Calculated properties

We ran r2SCAN meta-GGA on Ca2NiC2 (space group C2/c, No. 15) and found that its principal EFG component Vzz at the Ca site is 3.43 ×10²¹ V/m², its EFG asymmetry (Ca) is 0.44, its absolute value of the nuclear quadrupole coupling constant of calcium is 3.39 MHz, its highest nuclear quadrupole resonance frequency of calcium is 0.712 MHz, its principal EFG component Vzz at the Ni site is -4.93 ×10²¹ V/m² and its EFG asymmetry (Ni) is 0.13.

When ScN (Fm-3m) is measured, the highest zone-centre phonon is 340.7 cm⁻¹ (film, spectroscopic ellipsometry). We ran r2SCAN meta-GGA on cubic scandium(III) nitride (remark: without LO-TO splitting) and found that its highest optical phonon frequency at Γ is 297 cm^-1.

We ran r2SCAN+rVV10 on Tl2ReCl2F4 (space group C2/m) and found that its formation energy per atom is -1.9 eV per atom.

We ran HSE06 hybrid DFT on Y2NiSi2 (space group C2/m) and found that its largest unsigned sphere-projected magnetic moment among yttrium sites is 0.16 μB.

We ran r2SCAN+SOC on Ag2SnSe3 (space group Imm2, No. 44) (remark: The undoped crystal's own electrons and holes change the coefficient by 10 μV/K or more up to 10²⁰ per cm³ at 300 K, up to 10²⁰ at 600 K and up to 10²⁰ at 900 K, and the second set's often at heavier doping and lower temperature too. Those values, of which some even have their sign reversed, hang on the overlap, and on giving electrons and holes the same relaxation time. r2SCAN can close a real gap) and found that its Sa (undoped, 300 K) is 31 uV/K, its Sa (undoped, 600 K) is 7 uV/K, its Sa (undoped, 900 K) is -25 uV/K, its thermopower S (undoped, b direction, 300 K) is -99 uV/K, its thermopower S (undoped, b direction, 600 K) is -114 uV/K and its thermopower S (undoped, b direction, 900 K) is -108 uV/K.

When Ta2NiAu (space group P4mm, No. 99) is calculated with DFT (PBEsol) (remark: without LO-TO splitting), the highest optical phonon frequency at Γ is 204 cm^-1.

When magnesium orthotellurate (space group R-3, No. 148) (temp. 600 K) is calculated with r2SCAN meta-GGA, the lattice thermal conductivity along the a axis is 4.2 W/m·K, the LTC along the b-axis is 4.2 W/m·K and the c-axis lattice thermal conductivity is 4.2 W/m·K.

We ran r2SCAN+SOC on conduction electrons in Ba5P4 (space group Cmce, No. 64) (remark: The undoped crystal's own electrons and holes change the coefficient by 10 μV/K or more up to 10¹⁸ per cm³ at 900 K, and the second set's often at heavier doping and lower temperature too. Those values hang on the gap, and on giving electrons and holes the same relaxation time. r2SCAN usually makes a gap too narrow. HSE06 gives these bands a gap of 1.52 eV) and found that its thermopower S with 1e+18 carriers/cm³ at room temperature is -724 uV/K, its thermopower S with 1e+19 carriers/cm³ at room temperature is -526 uV/K, its thermopower S with 1e+20 carriers/cm³ at room temperature is -330 uV/K and its thermopower S with 1e+21 carriers/cm³ at room temperature is -144 uV/K.

We ran r2SCAN meta-GGA on the (100) BaIrP surface (space group P213, No. 198) (P termination above Ba) and found that its γ_surf is 1.1 J m⁻².

When SrRhSn (space group P4/nmm, No. 129) (uniaxial strain ε = +1% along [110]) is calculated with DFT (PBEsol), the min. optical phonon freq. at Γ (imag. as negative) is 77.27 cm^-1.

When TaNb7Mo4 (space group I4/mmm, No. 139) is calculated with BEEF-vdW, the volume is 17 Å³ per atom.

In experiments on CaSnO3 (Pnma), the bulk modulus is 162.6 GPa (single crystal, single-crystal X-ray diffraction under pressure). When CaSnO3 (space group Pnma) is calculated with PET-OMat, Reuss's bound at 300 K, on a structure that the potential relaxed and DFT didn't, the bulk modulus K is 134 GPa.

When LiZnFeF6 (space group P321, No. 150) is calculated with r2SCAN+U, the E_hull is 0.0 meV/atom and the ρ is 4.20 g cm⁻³.

We ran r2SCAN meta-GGA on L12-ordered Mn3Ir and found that its one-dimensional rms displacement of Mn atoms at 0 K is 0.041 Å and its one-dimensional rms displacement of Ir atoms at 0 K is 0.029 Å.

We ran r2SCAN meta-GGA on the Fe_Ge defect in Cu2ZnGeTe4 (space group I-4, No. 82) (1 of 4 replaced) and found that its total spin moment per cell is 4 μB and its largest atomic spin magnetic moment is 3.523 μB.

We ran r2SCAN meta-GGA on Hf5PdSn3 (space group P63/mcm) and found that its resistivity × MFP, worst axis is 35.1 ×10⁻¹⁶ Ω m².

We ran HSE06 hybrid DFT on a Te_As-C_As pair in cubic aluminium arsenide and found that its complex binding energy (C_As⁻ + Te_As⁺ ⇌ (C_As–Te_As)⁰, energy released on pairing) is 0.42 eV.

When Sr3Mn2WO9 (space group P-3m1, No. 164) is calculated with r2SCAN meta-GGA, the avg. spin mag. moment per Mn (own + induced) is 3.99 μB.

When Co7NiP4 (space group Pm, No. 6) is calculated with r2SCAN meta-GGA, the bulk modulus divided by modulus of rigidity is 2.22, the compressional wave velocity is 6.65 km s⁻¹, the shear sound velocity is 3.53 km s⁻¹, the mean sound speed is 3.94 km s⁻¹, the Debye temperature θD is 534 K and the theoretical minimum κL is 1.6 W/m·K.

We ran mTASK on the neutral Rh_Au defect (14-fold site) in Ca4RhAu3 (space group R-3m, No. 166) (32 atoms/cell) and found that its electronic density of states near the Fermi level (within about 0.4 eV) is 0.384 states/eV per atom.

We ran r2SCAN meta-GGA on KBaPdH3 (space group P63/mmc, No. 194) and found that its energy offset between the first and second valence bands is 0.60 eV.

When BaPd8O16 (space group Pc) is calculated with r2SCAN meta-GGA, the DOS(EF) is 0.32 per eV per atom.

When InGa4As2N2Sb (space group Cm, No. 8) is calculated with DFT-LDA, the electronic density of states near the Fermi level (within about 0.4 eV) is 0.098 states/eV per atom.

We ran vdW-DF2 on Ca2Pd3Pt3Al4 (space group Cmmm, No. 65) and found that its formation energy per atom is -1.0 eV per atom.